TiCuSn [P63/mmc] by r²SCAN → atomic volume 16.6 Å³/atom
V5S4 [I4/m] by PET-OMAD-S (machine-learned potential) → atomic volume 13.6 Å³/atom; vs observed: volume 14.47 Å³/atom (diffraction)
monoclinic GaIn3As2PSb [Pm, monoclinic] by PET-OMat-S (machine-learned potential) → atomic volume 29.1 Å³/atom
hexagonal Ta3ReS8 [P-6m2, hexagonal], +1.5% biaxial strain in the (0001) plane by r2SCAN+D3(BJ) → atomic volume 19.6 Å³/atom